Calculated properties

Formula	Space group	System	Functional	Result	experimental value
V6NiPt	#200	-	DFT (r2SCAN)	formation energy relative to the convex hull 21 meV per atom; cohesive energy 5.12 eV/atom; density of states at the Fermi energy 1.08 per eV per atom; unrenormalised electronic heat capacity coefficient 20.32 mJ/(mol K²); density 8.82 g/cm^3; energy of formation including the spin-orbit interaction -0.328 eV/atom	-
BaTaS3	#221	-	DFT (r2SCAN)	formation energy relative to the convex hull 77 meV per atom; cohesive energy 5.46 eV/atom; density of states at the Fermi energy 0.25 per eV per atom; unrenormalised electronic heat capacity coefficient 2.95 mJ/(mol K²); density 6.00 g/cm^3; energy of formation including the spin-orbit interaction -1.691 eV/atom	BaTaS3 (hexagonal, BaVS3 type, P63/mmc): density = 5.8 g/cm³
Ba2Cu3O5	#71	-	DFT (r2SCAN)	heat capacity at 50 K and constant volume 50 J/(mol K); heat capacity at 100 K and constant volume 117 J/(mol K); heat capacity at 200 K and constant volume 190 J/(mol K); heat capacity at 298 K and constant volume 218 J/(mol K); heat capacity at 600 K and constant volume 241 J/(mol K); heat capacity at 1000 K and constant volume 246 J/(mol K)	-
LaAuBi	#12	-	r²SCAN+rVV10	formation energy relative to the convex hull 109 meV per atom; cohesive energy 4.40 eV/atom; density of states at the Fermi energy 0.33 per eV per atom; unrenormalised electronic heat capacity coefficient 2.34 mJ/(mol K²); density 10.93 g/cm^3; energy of formation including the spin-orbit interaction -0.859 eV/atom	-
NbFeP	#62	(010) surface, 3.6 Å thick layer	PBEsol+DMFT	linear specific heat coefficient γ 15.174 mJ/(mol K²)	-
YbFeGe	#12	-	DFT (r2SCAN)	formation energy relative to the convex hull 233 meV per atom; cohesive energy 3.84 eV/atom; density of states at the Fermi energy 1.09 per eV per atom; unrenormalised electronic heat capacity coefficient 7.68 mJ/(mol K²); density 8.57 g/cm^3; energy of formation including the spin-orbit interaction -0.334 eV/atom	-
Ba3Cu2Ga9	#71	-	DFT (r2SCAN)	formation energy relative to the convex hull 106 meV per atom; cohesive energy 3.17 eV/atom; density of states at the Fermi energy 0.34 per eV per atom; unrenormalised electronic heat capacity coefficient 11.2 mJ/(mol K²); density 6.21 g/cm^3	-
tetragonal WSi2	I4/mmm	-	DFT (r2SCAN)	equilibrium volume at 300 K 13.52 A^3/atom; theoretical density at a temperature of 300 K 9.83 g/cm^3; static bulk modulus B_0 232 GPa; incompressibility at 0 K 229 GPa; incompressibility at 300 K 226 GPa; heat capacity C_p at 300 K 64.5 J/(mol K)	volume = 13.48 Å³/atom (diffraction), density = 9870 kg/m³ (C11b), bulk modulus = 222 GPa, heat capacity = 15.35 cal/(mol K) (293 K)
rock-salt scandium antimonide (ScSb)	#225	-	PBEsol, harmonic	top-to-bottom frequency ratio of the lowest-lying gap in the PBEsol phonon spectrum (1 when there is no gap) 1.21; zero-point vibrational energy calculated with PBEsol 28.5 meV per atom; harmonic lattice entropy at 298 K from PBEsol phonons 71.2 J/(mol K)	-
Y6AsN2S2	#12	-	DFT (r2SCAN)	formation energy relative to the convex hull 87 meV per atom; cohesive energy 5.71 eV/atom; density of states at the Fermi energy 0.38 per eV per atom; unrenormalised electronic heat capacity coefficient 9.9 mJ/(mol K²); density 5.17 g/cm^3	-
IrNiIn4	#123	-	PBEsol+DMFT	linear specific heat coefficient γ 6.102 mJ/(mol K²)	-
cubic palladium diselenide (PdSe2)	-	-	DFT (r2SCAN)	vibrational contribution to the entropy at 50 K 14.7 J/(mol K); vibrational contribution to the entropy at 100 K 44.7 J/(mol K); vibrational contribution to the entropy at 200 K 88.5 J/(mol K); vibrational contribution to the entropy at 298 K 116.7 J/(mol K); vibrational contribution to the entropy at 600 K 168.0 J/(mol K); vibrational contribution to the entropy at 1000 K 206.1 J/(mol K)	-